According to optB88-vdW+SOC, alpha-Fe2O3 in R-3c (at 10 GPa) (remark: doubtful: the result may owe much to the strain of another method's geometry) has a DOS near E_F (about ±0.2 eV) of 0.786 states/eV per atom, a max. atomic spin moment m_s of 0.923 Bohr magnetons and a maximum absolute local orbital moment of 0.039 Bohr magnetons. In experiments on Fe2O3 (α, corundum, R-3c) at ambient pressure, the ordered moment is 5 μB (for Fe).

According to r2SCAN, Ti₇MnC₈ in Fm-3m, No. 225 has a maximum on-site magnetic moment of 2.48 Bohr magnetons, a μ_0M of 0.20 T, an abs(P(E_F)) of 16 % and a FM stabilisation energy against the most favourable competing order of 13 meV per magnetic atom.

At the a learned potential level, amorphous Mg₂₀.₅Si₁₉.₇O₅₉.₈ shows a density of 2.619 g/cc, a number density (ρ_N) of 78.553 atoms/nm³ and a mean coordination of the cations of 4.375.

According to r2SCAN, BiAuO2 in C2/m has a hole eff. mass (13° from bc-plane normal) of 1.2 m0, a m_h* (∥ b) of 2.0 m0 and a hole effective mass at 13 degrees from the crystallographic c direction of 8.7 m0.

According to r2SCAN, TiV₂Mo₆ in C2/m, No. 12 has a density of electronic states at ε_F of 0.63 per eV per atom.

At the r2SCAN level, IrAgTe₄ in P2/m, No. 10 (at 1 GPa) shows a unit-cell parameter a of 5.269 angstrom, a lattice constant b of 4.069 angstrom, a c of 7.455 angstrom, a density of 8.424 g/cc, an average nearest-neighbor distance of 2.675 angstrom and a ⟨d⟩ from the Ir site to its 6 NNs of 2.668 angstrom.

At the r2SCAN+rVV10 level, AgAuGa2Te4 in I-4 (at 300 K) shows a frequency ω at which the normalized cumulative κ_L reaches 50% of 32 cm^-1 and a frequency ω at which the normalized cumulative κ_L reaches 90% of 78 cm^-1.

At the HSE06 level, Y₃GaO₆ in Cmc2₁, No. 36 (+2.4% uniaxial strain along [100]) shows a theoretical energy band gap of 5.30 eV. Experiment gives unstrained Y3GaO6 (Cmc21) a band gap of 5.49 eV (powder, UV-visible absorption).

At the r2SCAN level, Rb₂CdGeTe₄ in I-42m, No. 121 (on the lattice of Cs2CdGeTe4) shows a hole eff. mass (directional harmonic avg.) of 0.830 m0.

At the r2SCAN+rVV10 level, Sb₂TeSe₃ in P2₁/m, No. 11 shows an E_form of -0.19 eV atom⁻¹.

According to LDA, Re2MoTe6 in P-6m2 has a theoretical energy band gap of 0.00 eV.

According to r2SCAN, Fe₄CoSi in P4/mmm, No. 123 has an iron 3d density of states at the Fermi energy per eV per iron atom of 0.55, a cobalt 3d density of states at the Fermi energy per eV per cobalt atom of 0.46 and a silicon 3p density of states at the Fermi energy per eV per silicon atom of 0.10.

At the r2SCAN level, Rh₂TaGa in I4/mmm, No. 139 shows an average Bader charge of Rh of -0.85 e, an average Bader charge of Ta of 1.46 e and an average Bader charge of Ga of 0.24 e.

According to r2SCAN, GdCrB₄ in Pbam, No. 55 has a density of 6.98 g/cc, an energy above the convex hull of competing phases of -90 meV atom⁻¹, a cohesive energy of 6.03 eV atom⁻¹ and a total DOS at the Fermi energy of 0.05 per eV per atom.

At the r2SCAN level, NaAu₄In₂ in I4/mcm, No. 140 shows a density of 11.27 g/cc, an energy above the convex hull of competing phases of 11 meV atom⁻¹, a cohesive energy of 3.09 eV atom⁻¹ and a total DOS at the Fermi energy of 0.30 per eV per atom.

At the r2SCAN+rVV10 level, Na2UHf2Te6 in C2/m shows a DOS(E_F) (with SOC) of 0.35 per eV per atom.

According to r2SCAN, La₂Mg₅Ag₅ in Pmmm, No. 47 has a resistivity–mean free path product along the worst axis of 19.9 ×10⁻¹⁶ Ω m².

At the r2SCAN level, K₂NiP₂ in Cmcm, No. 63 shows an n-type DOS effective mass of 4.6 m0, a conduction-band effective DOS at room temperature of 2.5e+20 per cm³, an energy difference between the first and second conduction bands of 0.00 eV, a hole effective mass of 1.2 m0, a density-of-states mass m_d* for holes of 7.1 m0 and a N_v at room temperature of 4.7e+20 per cm³.

At the r2SCAN+rVV10 level, a film of Ti (0001) on SiO₂ (101) [P4₁2₁2] shows a smallest cross-interface atomic separation of 2.07 angstrom and an interface dipole of -1.21 eV.

At the AK13 level, Lu₂InBiO₆ in R3, No. 146 shows a one-third of the trace of the high-frequency dielectric tensor of 4.481, a n_avg (long-wavelength limit, mean over directions) of 2.117 and a birefringence (n_e − n_o) of -0.053.

At the r2SCAN level, Sc4MgGa5 in P4/mmm shows a C11 of 87.8 GPa, a C12 of 67.0 GPa, a C13 of 71.7 GPa, a C33 of 87.7 GPa, a C44 of 59.1 GPa and a C66 of 55.7 GPa.

According to HSE06 + spin-orbit coupling, holes in the valence band of CaHfSiO₅ in C2/c, No. 15 has a 900 K Seebeck coefficient when doped to 1e+18 carriers per cubic centimeter of 812 μV K⁻¹, a 900 K Seebeck coefficient when doped to 1e+19 carriers per cubic centimeter of 614 μV K⁻¹, a 900 K Seebeck coefficient when doped to 1e+20 carriers per cubic centimeter of 416 μV K⁻¹ and a 900 K Seebeck coefficient when doped to 1e+21 carriers per cubic centimeter of 218 μV K⁻¹.

According to r2SCAN, BaZr₃N₄ in P6₃/mmc, No. 194 has a C11 of 380 GPa, a C12 of 105 GPa, a C13 of 99.0 GPa, a C33 of 348 GPa and a C44 of 109 GPa.

According to r2SCAN with HSE06 band edges, crystalline Mo3Ir on amorphous HfO2 with 4.5 O/nm² between them (remark: a learned potential made the glass; doubtful) has a φ_Bp of 3.456 eV.

According to HSE06, the O_P defect in Sr₂ZnBiP in P2₁/m, No. 11 has a (1+/0) defect level above the top of the valence band of 0.53 eV, a (1+/0) defect level below the bottom of the conduction band of 0.31 eV, a (0/1-) defect level above the top of the valence band of 0.64 eV and a (0/1-) defect level below the bottom of the conduction band of 0.20 eV.

At the r2SCAN+U level, InV(PO₄)₂ in C2/m, No. 12 (at 300 K) shows a phonon frequency at 50% of cumulative κ_lat (grain size 100 nm) of 108 cm^-1 and a phonon frequency at 90% of cumulative κ_lat (grain size 100 nm) of 264 cm^-1.

According to r2SCAN+rVV10, the neutral Vac_Se defect in CsHgGeSe₃ in C2/m, No. 12 (site 4i at 0.34 0 0.14, Se-rich) has a formation energy before relaxation of 1.95 eV and a net moment change of 0.0 Bohr magnetons.

According to r2SCAN, TiTeO₅ in P2₁/c, No. 14 has a bulk modulus B_0 of 134 GPa.

According to r2SCAN + spin-orbit coupling, holes in BaBOF3 in P21/c (remark: The holes are so heavy that they may hop rather than move in bands, which the calculation assumes) has a 900 K Seebeck coefficient when doped to 1e+18 carriers per cubic centimeter of 824 μV K⁻¹, a 900 K Seebeck coefficient when doped to 1e+19 carriers per cubic centimeter of 625 μV K⁻¹, a 900 K Seebeck coefficient when doped to 1e+20 carriers per cubic centimeter of 427 μV K⁻¹ and a 900 K Seebeck coefficient when doped to 1e+21 carriers per cubic centimeter of 229 μV K⁻¹.

At the r2SCAN+rVV10 level, Ba₂CdAs₂ in Cmc2₁, No. 36 (remark: without LO-TO splitting) shows a highest phonon wavenumber at q = 0 (without LO–TO splitting) of 165 cm^-1.

At the r2SCAN level, Pt₂Cu₂Zn in R-3m, No. 166 shows a unit-cell parameter a of 2.700 angstrom, a c of 32.33 angstrom, a density of 14.22 g/cc and an average nearest-neighbor distance of 2.591 angstrom.

At the BLYP level, a CaNi₂SiAs(100) slab in I4mm, No. 107 (7.9 Å film) (remark: doubtful: it includes the strain energy of another functional's geometry) shows a surface formation energy of 0.76 J/m2.